DFT results

Na3CoF6 (space group P21/c)
functional: r2SCAN+U
remark: the magnetic order is undecided
largest atomic moment: 3.16 μB
magnetisation: 0.00 T
lead of parallel spins over the best other order: 0.0 meV per magnetic atom

AuDyInPt (space group P4/nmm, no. 129)
functional: DFT (PBE)
shear modulus: 12.7 GPa
Young's modulus: 37 GPa

BaIrSb (space group P2$_1$3, no. 198)
functional: linear response in PBEsol
electron-phonon coupling λ: 0.22

chalcopyrite CuGaTe$_2$
functional: DFT (PBEsol)
density: 6.014 g/cm³
mean distance to the nearest neighbour: 2.568 Å
lattice constant a: 5.989 Å
lattice constant c: 11.96 Å
mean distance from the Cu site to its 4 nearest neighbours: 2.543 Å
experimental value: density 5.99 g/cm³ (chalcopyrite), a = 6.013, c = 11.92 Å (chalcopyrite)

Ba4HgCdP4 (space group Cm)
functional: r2SCAN+rVV10
energy of formation: -1.1 eV per atom

Fe2RuCl6 (space group C2/m)
functional: r2SCAN+rVV10
volume: 21 Å³ per atom

S$_3$Sb$_4$Se$_3$, 2D sheet
functional: DFT (LDA)
energy of mixing from Sb2S3 and Sb2Se3 as such sheets: 7.752 meV/atom

Cs2Ta3ReO12 (space group R3m)
functional: DFT (r2SCAN)
density: 6.93 g/cm³
energy above competing phases: 4 meV/atom
cohesive energy: 6.41 eV/atom

Al2PSb (space group P-4m2), on the lattice of Al2PAs
functional: hybrid DFT (HSE06)
calculated smallest direct gap: 1.070 eV

TiW$_3$ (space group Cmmm, no. 65)
functional: PET-OMat-S (machine-learned potential)
energy of formation: 0.0 eV per atom

CrO$_6$OsPb$_2$ (space group R$\bar{3}$, no. 148)
functional: DFT (r2SCAN)
calculated band gap: 0.8 eV

AcGaO$_3$ (space group R3m, no. 160)
functional: DFT (r2SCAN)
electronic permittivity: 4.08

MoReS$_4$ (space group P$\bar{3}$m1, no. 164)
functional: DFT (LDA)
calculated band gap: 0.0 eV

PtCuSn2 (space group P-3m1)
functional: DFT (r2SCAN)
energy of formation: -0.3 eV per atom

Lu$_2$O$_5$Zr (space group I$\bar{4}$m2, no. 119)
functional: DFT (r2SCAN)
volume: 13 Å³ per atom

B1 ClLi, (110) plane strained biaxially by -1.5%
functional: DFT (r2SCAN)
energy relative to the unstrained cell: 1.984 meV/atom
mean in-plane stress, positive in tension: -1.239 GPa

Co$_7$Pt (space group P$\bar{3}$m1, no. 164)
functional: DFT (r2SCAN)
density: 11.08 g/cm³
energy above competing phases: 43 meV/atom
cohesive energy: 4.86 eV/atom
states at Fermi level: 0.74 per eV per atom

Cd$_4$Tl$_3$ (space group R$\bar{3}$m, no. 166)
functional: DFT (r2SCAN)
volume: 26 Å³ per atom

AsB$_2$Sb (space group P$\bar{4}$m2, no. 115), (001) plane strained biaxially by +2.4%
functional: PET-MAD-S 1.6 (machine-learned potential)
volume: 16 Å³ per atom

Ba2Ca2CTe2 (space group I4/mmm)
functional: r2SCAN+rVV10
density: 4.62 g/cm³
energy above competing phases: 135 meV/atom
cohesive energy: 4.22 eV/atom
states at Fermi level: 0.17 per eV per atom

LiH (space group Fm-3m)
functional: DFT (LDA)
Poisson's ratio (Hill average): 0.070
longitudinal speed of sound in a polycrystal: 10.96 km/s
transverse speed of sound in a polycrystal: 7.454 km/s
elastic Debye temperature: 1238 K
experimental value: Poisson's ratio 0.106 (isotropic average of measured elastic constants), longitudinal speed of sound 10.05 km/s (polycrystal, 298 K, 7Li isotope, ultrasound), transverse speed of sound 6.75 km/s (polycrystal, 298 K, 7Li isotope, ultrasound), Debye temperature 1190 K (calorimetric, 7LiH, low-temperature value)

tetragonal AgPN₂ (space group I4̄2d, no. 122)
functional: DFT (PBEsol)
hole mass (harmonic mean over directions): 1.302 m_e
shear modulus (Hill average): 83.26 GPa
Young's modulus (Hill average): 219.3 GPa
elastic constant C11: 299.4 GPa
elastic constant C12: 130.7 GPa

famatinite Cu$_3$S$_4$Sb (space group I$\bar{4}$2m, no. 121)
functional: DFT (PBEsol)
energy of formation: -0.3 eV per atom
experimental value: formation enthalpy -200 kJ/mol (298 K, EMF)

trigonal Li₁₀Cu₂BN₅ (space group P3̄m1, no. 164)
functional: DFT (r2SCAN)
energy of formation: -0.5 eV per atom